compound	symmetry	case	measured	theory	remark	result
Ca2ZrO4	Pbam	-	-	HSE06	-	calculated direct band gap 5.47 eV; calculated band gap with SOC 5.47 eV
V2NiPt6	Fmmm	-	-	r2SCAN	-	worst-axis ρ_0λ 15.6 ×10⁻¹⁶ Ω m²; degree of spin polarization of the current -27 %
HfZrTiNi3PdAs4	Pm	-	-	r2SCAN	-	ΔH_f -0.81 eV/atom
ScAu2Zn2	I4/mmm	-	-	r2SCAN	-	calculated band gap with SOC 0.00 eV
MnSnSb2O8	Cmmm	-	-	r2SCAN	-	ΔH_f -1.71 eV/atom
Sb2Te2Se/HfS3 bilayer	-	-	-	r2SCAN+rVV10	-	interlayer binding energy per unit area 15.78 meV/Å²; interfacial distance 3.537 Å; interface dipole energy -0.009 eV
LaOBr	P4/nmm	-	volume 21.31 Å³/atom (diffraction)	PBEsol	-	average volume per atom 20.7 Å³ per atom
Sc2Se2S	C2/m	Se vacancy, in the growth that favours it most	-	r2SCAN with HSE06 band edges	further charges may be stable	formation energy (E_F = E_g/2) 1.27 eV
NaCl-type praseodymium(III) nitride	-	-	-	r2SCAN	In frozen waves, with the same functional and other k-points, the mode nearest to the one at 154i cm⁻¹ lies at 142i, so that frequency is doubtful	bulk modulus 142 GPa
La3Re2O9	P-1	-	-	r2SCAN	-	band-gap shift per unit pressure -2.1 meV/GPa; calculated hydrostatic deformation potential of the gap (dE_g/dlnV) 0.30 eV; calculated change in the smallest direct energy gap per unit volumetric strain 0.33 eV; hydrostatic bulk modulus 143 GPa
Cs3La2TbS6	C2/m	-	-	r2SCAN+rVV10 shifted to the HSE06 gap	-	static index of refraction (electronic only) 2.15; ε_∞ 4.63; n at 589 nm 2.25; long-wavelength Δn 0.071; 589 nm birefringence 0.089; Abbe value 15
amorphous 47.1B2O3·52.9SiO2	-	-	-	r2SCAN+rVV10	a learned potential made the glass	density 2.002 g/cm³; tensile modulus 31.721 GPa; mean cation coordination number 3.364; bond length averaged over all bonds 1.475 Å; formation energy -2.697 eV/atom
K4Cu4SeS3	Imm2	under biaxial strain of -2.4% in the (010) plane	-	HSE06	-	average volume per atom 21.9 Å³ per atom
MoO2	P21	-	-	r2SCAN	-	net spin moment 0.00 μ_B/atom
MgSeO3 (magnesium selenite)	Pnma	-	-	the Bethe-Salpeter equation (on r2SCAN's bands)	-	BSE binding energy of the lowest singlet exciton 1.174 eV; exciton singlet–triplet splitting 859.6 meV; oscillator strength of the first bright exciton along its strongest polarization direction 6.9 per nm³; first bright exciton's total oscillator strength 2.29 per nm³; energy difference ΔE between the first non-dark singlet state and the lowest singlet state 123 meV; energy of the first bright exciton relative to the lowest singlet exciton 123 meV
amorphous 58.7In2O3·41.3SiO2	-	-	-	r2SCAN+rVV10	a learned potential made the glass; this method failed its lab check; its conductivities tend to be low	κ_AF(600 K) 0.767 W/mK